* AlBP$_{2}$ (R3m, no. 160): GLLB-SC hole conductivity effective mass (directional harmonic mean) 0.371 m0
* Li8HgCd3Cl16 (Pmmm), (401) surface: band alignment in G0W0 (on r²SCAN's bands) surface G0W0 ionization potential 8.54 eV, G0W0 electron affinity of the most stable surface 3.15 eV
* AlCu (R$\bar{3}$m, no. 166), on the lattice of PtCu: PBEsol electron-phonon resistivity at 300 K 6 μΩ·cm; vs lab value: unstrained AlCu (C2/m): resistivity = 11.4 μΩ cm
* rock-salt YSe: LDA formation energy -1.9 eV per atom
* Nb$_{2}$Se (P4/nmm, no. 129): vdW-DF-cx theoretical density 7.92 g/cm³, ΔE vs. competing phases 14 meV per atom, N(E$_{F}$) 0.63 per eV per atom
* Zn$_{4}$WO$_{7}$ (F$\bar{4}$3m, no. 216), -2% biaxial strain in the (111) plane: LDA (remark: doubtful) E$_{strain}$ 7.568 meV per atom
* InGaAl2Sb4 (P-4m2): r²SCAN bulk modulus K 52 GPa
* zinc-blende BeSe (F-43m), at 20 GPa: GFN1-xTB (tight binding) (remark: without LO-TO splitting) maximum zone-center phonon frequency (no LO-TO splitting) 693 cm^-1; vs lab value: BeSe (F-43m): highest zone-centre phonon = 501 cm⁻¹ (film, Raman scattering)
* TaH (I$\bar{4}$m2, no. 119): r²SCAN theoretical density 14.78 g/cm³, energy of cohesion 5.34 eV per atom, N(E$_{F}$) 0.195 per eV per atom; vs lab value: TaH (phase not stated): density = 15.1 g/cm³ (given as specific gravity)
* GaGe$_{2}$Br$_{4}$F$_{3}$ (P$\bar{6}$m2, no. 187): rev-vdW-DF2 magnetic moment 0.0 μ_B/atom
* hexagonal close-packed Lu, +2% biaxial strain in the (0001) plane: r²SCAN density of states within about 0.2 eV of the Fermi energy 1.639 states/eV per atom, ⟨v$_{F}$⟩ 3.068 10⁵ m/s, intraband plasma frequency ω$_{p}$ (isotropic average) 4.054 eV, ħω_p,ab 3.449 eV, c-axis Drude plasma frequency 5.052 eV, ρ × λ (directional average) 10.36 10⁻¹⁶ Ω m²
* Cs2Co2O5 (P63): r²SCAN theoretical density 3.73 g/cm³, ΔE vs. competing phases 78 meV per atom, energy of cohesion 4.11 eV per atom
* Sc$_{2}$AlN$_{3}$ (P$\bar{3}$m1, no. 164): PBEsol on HSE06 bands + spin-orbit coupling direction-averaged μ$_{e}$ at 300 K 582.0 cm²/Vs, basal-plane electron mobility at 300 K 585.4 cm²/Vs, μ$_{e}$ along c at 300 K 575.2 cm²/Vs, p-type carrier mobility at 300 K (orientational average) 386.2 cm²/Vs, hole mobility within the (001) plane at 300 K 253.7 cm²/Vs, c-axis hole mobility at 300 K 651.1 cm²/Vs
* ZrNbI$_{5}$ (P1, no. 1): r²SCAN+D4 V/N 35 Å³ per atom
* ZrNbP (Pnma, no. 62): r²SCAN formation energy -1.2 eV per atom
* cubic SrF$_{2}$: PBE0@PBE computed bandgap 9.9 eV
* Co$_{4}$O(PO$_{4}$)$_{2}$Cl (Pmn2$_{1}$, no. 31): r²SCAN+U magnetic moment 0.0 μ_B/atom
* ordered Cs$_{0.5}$Li$_{0.5}$Br (P4/nmm, no. 129): r²SCAN bulk modulus K 16 GPa
* Au$_{2}$Ga$_{2}$Se$_{3}$Te (P3m1, no. 156): LDA V/N 26 Å³ per atom
* NiBi$_{2}$ (C2/m, no. 12): r²SCAN magnetic moment 0.0 μ_B/atom
* KBaPo$_{3}$ (Cmcm, no. 63): r²SCAN+rVV10 formation energy -1.0 eV per atom
* Si2N2ICl (P21): r²SCAN+rVV10 formation energy -1.2 eV per atom
* Ni$_{2}$PdCd$_{2}$Zn (P4/mmm, no. 123): r²SCAN theoretical density 9.89 g/cm³, energy of cohesion 3.03 eV per atom, N(E$_{F}$) 0.417 per eV per atom
* zinc-blende BeS (F$\bar{4}$3m, no. 216): PET-OMAD-S+D3(BJ) (machine-learned potential) V/N 14 Å³ per atom
* Si$_{3}$P$_{2}$ (C2/m, no. 12): r²SCAN electron density-of-states effective mass 0.45 m0, electron effective mass in the lightest direction 0.17 m0, effective electron mass m$_{n}$* in the direction of largest mass 2.34 m0, splitting between the lowest and next conduction bands at the conduction band minimum 1.08 eV, m*$_{DOS}$,h 0.61 m0, effective hole mass m$_{h}$* along the direction of smallest mass 0.20 m0
* vacancy-ordered double perovskite Cs$_{2}$SnCl$_{6}$: PBEsol lowest zone-center optical phonon frequency (negative if imaginary) 46.31 cm^-1
* Fe$_{3}$Cr$_{5}$S$_{12}$ (P1, no. 1): r²SCAN formation energy -0.8 eV per atom
* Hf2ZrS2Se4 (Cm), sheet, 2 layers: LDA E$_{vac}$ − E$_{VBM}$ 5.8 eV
* 2H-AlN, +1% uniaxial strain along [11-20]: PBEsol lowest zone-center optical phonon frequency (negative if imaginary) 234.2 cm^-1, average lattice thermal conductivity at 300 K 296.0 W m⁻¹ K⁻¹, κ$_{ph}$(300 K) perpendicular to the c axis 307.0 W m⁻¹ K⁻¹, phonon thermal conductivity along the c-axis at 300 K 274.0 W m⁻¹ K⁻¹, mean κ$_{lat}$ of the monoisotopic crystal at T = 300 K 296.3 W m⁻¹ K⁻¹; vs lab value: unstrained AlN (2H, P63mc): thermal conductivity = 285 W/(m K); unstrained AlN (P63mc): thermal conductivity = 170 W/(m K) (packaging material)
* CaC$_{2}$ (I4/mmm, no. 139), +2.4% biaxial strain in the (100) plane, other dimensions held: r²SCAN lowest zone-center optical phonon frequency (negative if imaginary) 221.0 cm^-1
* CsInClBr (P4mm, no. 99): PBEsol CBM effective mass 0.32 m0
* rock-salt KH: PBEsol computed bandgap 3.2 eV